When C10H5Cl2NO2 [P-1, No. 2] is calculated with rVV10, the volume is 11.2 Å³/atom. Experiment gives C10H5Cl2NO2 (P-1) a volume of 11.82 Å³/atom (173 K, diffraction).
We ran r2SCAN on Ba2AgAu2 intermetallic [P4/mbm, No. 127] and found that its width of hyperbolic range is 0.00 eV and its mean interband ε2 from 800 to 2500 nm is 24.
When iron aluminum germanide (Fe7Al4Ge6) [Im-3m, No. 229] is calculated with r2SCAN, the mean Bader basin volume (Fe) is 12.7 Å³, the mean Bader basin volume (Al) is 8.9 Å³ and the mean Bader basin volume (Ge) is 17.3 Å³.
We ran r²SCAN+U+rVV10 on Rb3HgMn2Br9 [P-3m1] and found that its volume is 31.4 Å³/atom.
We ran a learned potential, at 300 K with vibrations, on a structure that the potential relaxed and DFT didn't on GeSY2 [I4_1/amd, No. 141] and found that its volume at 300 K with vibrations by a learned potential is 23.22 Å³ per atom.
We ran r2SCAN on tin iridium selenide (SnIrSe) [P2_1/c, No. 14] and found that its static permittivity is 27.5.
We ran r2SCAN on Sc4Pt2Ag intermetallic [R-3m, No. 166] and found that its resistivity times mean free path along worst axis is 16.8 ×10⁻¹⁶ Ω m².
When potassium strontium titanium bromide (KSrTiBr6) [Cc, No. 9] is calculated with HSE06, the computed least direct gap is 2.64 eV.
We ran r2SCAN on La3NiSn7 intermetallic [Amm2, No. 38] and found that its mean Bader basin volume (La) is 23.9 Å³, its mean Bader basin volume (Ni) is 16.3 Å³ and its mean Bader basin volume (Sn) is 29.5 Å³.
When CaAuZnAl2 intermetallic [I4mm, No. 107] is calculated with r2SCAN, the elastic constant (C11) is 124 GPa, the elastic constant (C12) is 36.1 GPa, the elastic constant (C13) is 64.9 GPa, the elastic constant (C33) is 125 GPa, the elastic constant (C44) is 39.3 GPa and the elastic constant (C66) is 37.1 GPa.
When C15H13N5O2 [Pc, No. 7] is calculated with r²SCAN+rVV10, the nearest neighbours (H–O) is 0.99 Å, the nearest neighbours (H–N) is 1.04 Å, the nearest neighbours (C–H) is 1.08 Å, the nearest neighbours (C–O) is 1.23 Å, the nearest neighbours (C–N) is 1.29 Å and the nearest neighbours (N–N) is 1.30 Å.
We ran PBEsol on Al2S2Se [Cc, No. 9] and found that its lowest optical phonon at the zone centre (negative if imaginary) is 67.15 cm⁻¹, its mean electronic relative permittivity is 5.419 and its long-wavelength refractive index (mean over directions) is 2.328.
We ran r²SCAN+rVV10 on nickel palladium fluoride (NiPdF8) [C2, No. 5] and found that its bulk modulus is 54 GPa.
When Al7As3Bi2P2 [R3m, No. 160] is calculated with PBEsol, the computed band gap is 0.00 eV.
We ran r2SCAN on the CuO10P2Ti2 (10-2) surface [P2_1/c, No. 14] (top layer O, then O and Ti) and found that its moment within spheres of topmost atoms (Cu) is 0.61 μB.
When β-NTa2 is calculated with r2SCAN, the thermal expansion at 300 K (a) is 5.2 ppm/K, the thermal expansion at 300 K (b) is 5.2 ppm/K and the thermal expansion at 300 K (c) is 4.8 ppm/K. As measured, NTa2 (hexagonal, P63/mmc) has a linear thermal expansion coefficient of 5.2 10⁻⁶/K. As measured, NTa2 (phase not stated) has a linear thermal expansion coefficient of 5.2 10⁻⁶/K (293 to 1273 K, porosity 5.4%).
When CoRhSn4 intermetallic [I4/mcm, No. 140] is calculated with r2SCAN, the volume is 19.8 Å³/atom.
When Tl2FeBr2F2 [C2/m] is calculated with r²SCAN+U+rVV10, the sizes of spin moments (with spin-orbit coupling, Fe) is 3.33 μB.
When yttrium ruthenium platinum silicide (YRuPtSi2) [I-4m2, No. 119] is calculated with r2SCAN, the bulk modulus is 171 GPa.
When CdPb2SSe2 [P-3m1, No. 164] is calculated with r2SCAN (remark: without LO-TO splitting), the top optical phonon is 214 cm-1.
We ran PBEsol on magnesium zirconium nitride (Mg2ZrN2) [P-3m1, No. 164] (-1% uniaxial strain along [0001]) and found that its volume is 13.4 Å³/atom.
When interstitial F in SrSnF6 [Fm-3m] (in the growth that favours it most) is calculated with r²SCAN with HSE06 band edges, the formation energy with Fermi level at valence band top (charge 0) is 1.90 eV and the formation energy with Fermi level at valence band top (charge -1) is 4.83 eV.
When CuAg3Au4 intermetallic [I4/mmm, No. 139] is calculated with r2SCAN, the states at the Fermi level per eV per atom of its element (Cu 3d) is 0.091, the states at the Fermi level per eV per atom of its element (Ag 4d) is 0.041 and the states at the Fermi level per eV per atom of its element (Au 5d) is 0.082.
We ran HSE06 on strontium cobalt oxide (Sr2CoO4) [P2_1/c, No. 14] and found that its computed band gap is 3.03 eV.
When O14PtSi2Sr8 [C2, No. 5] is calculated with r2SCAN (remark: without LO-TO splitting), the top optical phonon is 951 cm-1.
We ran r2SCAN on Sc4HfRh5 [P4/mmm] and found that its states at the Fermi level per eV per atom of its element (Sc 3d) is 0.35, its states at the Fermi level per eV per atom of its element (Hf 5d) is 0.53 and its states at the Fermi level per eV per atom of its element (Rh 4d) is 0.42.
We ran r2SCAN on Ta2Ru3 intermetallic [I4/mmm, No. 139] and found that its absorption of a small sphere in water (400 to 700 nm) is 7.4 μm²/μm³ and its absorption of a small sphere in water (700 to 1350 nm) is 3.3 μm²/μm³.
We ran r²SCAN+rVV10 with HSE06 band edges on the point defect S_Hg in mercury cadmium sulfide (HgCd2S3) [Cmc2_1, No. 36] (remark: further charges may be stable) and found that its unpaired electrons (charge +2) is 0.00, its unpaired electrons (charge +1) is 1, its unpaired electrons (charge 0) is 0.00 and its unpaired electrons (charge -2) is 0.00.
When Li4ZnGa2 intermetallic [Cmcm, No. 63] is calculated with r2SCAN, the share of the positive part of the expansion at 300 K that modes with a negative Grüneisen parameter cancel, by r2SCAN is 0.00 %, the mean linear thermal expansion at 300 K in the full quasi-harmonic approximation by r2SCAN is 34.2 10⁻⁶/K and the product of Young's modulus and the square of r2SCAN's mean linear expansion at 300 K is 69.9 J/(m³ K²).
When rubidium potassium mercury bromide (RbKHgBr4) [P2_1/m, No. 11] is calculated with r²SCAN + spin-orbit coupling, the valence spin splitting is 0.00 meV, the valence spin splitting coefficient α is 0.00 eV Å, the conduction spin splitting is 0.00 meV and the conduction spin splitting coefficient α is 0.00 eV Å.
We ran r²SCAN+rVV10 with HSE06 band edges on Pnma Sb2S3(100) on Pm-3m ScF3(100) and found that its valence offset (film less substrate) is 5.17 eV and its conduction offset (film less substrate) is -1.84 eV.
When PtCu3Ag2 intermetallic [P-3m1, No. 164] is calculated with EAM (force field), the lowest optical phonon at the zone centre (negative if imaginary) is 38.20 cm⁻¹.